Computed values

Within r2SCAN meta-GGA, AuFe₄Zr (space group F-43m) is found to have a lattice constant a of 6.975 Å, a density of 10.01 g/cm³, a mean distance to the nearest neighbour of 2.596 Å, a shortest distance from Au to its first shell of neighbours of 2.894 Å and a longest distance from Au to its first shell of neighbours of 3.020 Å.
Rh₂SrB₂N (space group I4/mmm) (under 5 GPa pressure) was studied in r2SCAN meta-GGA, where its lattice constant a equals 3.817 Å, its lattice constant c equals 10.07 Å, its density equals 7.446 g/cm³, its mean distance to the nearest neighbour equals 1.896 Å, its shortest distance from Rh to its first shell of neighbours equals 2.199 Å and its longest distance from Rh to its first shell of neighbours equals 2.199 Å.
CBrN (space group Pmmn) was studied in HSE06+D3, where its lattice constant a equals 4.143 Å, its lattice constant b equals 6.045 Å, its lattice constant c equals 5.740 Å, its density equals 2.447 g/cm³, its mean distance to the nearest neighbour equals 1.363 Å and its shortest distance from N to its first shell of neighbours equals 1.157 Å. When it is measured, the density is 2.015 g/cm³ (293 K).
Within r2SCAN meta-GGA, an As_Ga center in wurtzite GaN (1 in every 18 substituted) is found to have a lattice constant a of 3.182 Å, a lattice constant c of 5.272 Å, a mean distance from the doped site to its 4 nearest neighbours of 2.151 Å and a change in volume per atom of 1.604 %.
CaO₂ (space group C2/c) was studied in HSE06 hybrid DFT, where its lattice constant a equals 7.118 Å, its lattice constant b equals 3.574 Å, its lattice constant c equals 6.697 Å, its density equals 3.200 g/cm³, its mean distance to the nearest neighbour equals 1.783 Å and its β of the conventional cell equals 118.6 °. Experiment gives CaO2 (I4/mmm) a density of 3.23 g/cm³.
Within r2SCAN meta-GGA, Ti2RhC (space group R-3m) is found to have a lattice constant a of 2.991 Å and a lattice constant c of 19.62 Å.
Within vdW-DF-cx, haydeeite (Cu₃MgO₆H₆Cl₂) is found to have a lattice constant a of 6.226 Å and a lattice constant c of 5.705 Å. Experimentally, it has a = 6.273, c = 5.747 Å (293 K, diffraction).
HgPtF₆ (space group R-3) (uniaxial strain ε = -0.8% along [0001]) was studied in HSE06 hybrid DFT, where its lattice constant a equals 5.322 Å, its lattice constant c equals 14.73 Å, its density equals 7.026 g/cm³, its mean distance to the nearest neighbour equals 1.986 Å, its shortest distance from F to its first shell of neighbours equals 1.939 Å and its longest distance from F to its first shell of neighbours equals 1.939 Å. As measured, unstrained HgPtF6 (LiSbF6 type, R-3) has a = 5.132 Å and a density of 7.55 g/cm³ (powder).